According to VASP (PBEsol), magnesium-doped GaSe with a dopant concentration of 10^18.31 cm⁻³, grown at 620 °C and anion share 1 has a log₁₀ of the valence-band hole concentration in cm⁻³ of 18.08 and a log10 of the compensating charge concentration in cm⁻³ of 16.4.
According to DFT-PBEsol, Si2GeSn in Pmm2, orthorhombic (+2.25% biaxial strain parallel to (001)) has a longest Ge–X distance (X = first-shell neighbor) of 2.612 angstrom and a strain perpendicular to the (001) plane of -1.907 %.
According to PBEsol on HSE06 bands+SOC, berndtite (SnS2) in P-3m1, trigonal (-1.5% biaxial strain parallel to (0001)) has a directionally averaged electron mobility at 300 K of 73.61 cm2/V·s, a mean electron mobility in the plane of strain at 300 K of 80.98 cm2/V·s and an electron mobility μ_⊥ (perpendicular to the strained plane, T = 300 K) of 58.87 cm2/V·s. Measurements on unstrained SnS2 (P-3m1) find an electron mobility of 51.5 cm²/(V s) (295 K, Hall mobility, highest value in a review's table).
According to DFT-PBE, KYZr2O6 in Amm2 has a wavenumber of the lowest-lying optical phonon at the Brillouin zone centre (negative if imaginary) of -63.20 cm⁻¹.
According to DFT-r2SCAN, Gd2Ga3Ge in P-6m2 has a computed bandgap energy of 0.00 eV.
According to DFT-r2SCAN, YZnPb in P63mc, hexagonal has an average volume per atom of 23.5 Å³ per atom.
According to DFT-r2SCAN, ZnGeP2 in Pna21, orthorhombic has a crystal density of 4.17 g/cm^3 and a cohesive energy of the solid of 3.31 eV per atom. Experiment gives ZnGeP2 (chalcopyrite, I-42d) a density of 4.17 g/cm³.
At the WC level, KNa3O2 in Pn-3m, cubic shows an average volume per atom of 16.4 Å³ per atom.
At the r2SCAN+D4 level, HfN2 in P63/mmc, hexagonal shows a net spin moment of 0.00 μB/atom.
At the r2SCAN+rVV10 level, PuSbTe in P4/nmm, tetragonal shows a net spin moment of 0.00 μB/atom.
At the PET-OMAD-S (machine-learned potential) level, LuBi2O4I in P4/mmm, tetragonal shows a wavenumber of the lowest-lying optical phonon at the Brillouin zone centre (negative if imaginary) of 47.96 cm⁻¹.
At the DFT code (r2SCAN) level, aluminum-doped 4H-SiC with a doping concentration of 10^20.65 cm⁻³, grown at 2200 °C and anion share 1 (remark: in holes, at the solubility limit) shows a base-10 logarithm of the doping limit per cm³ of 20.65.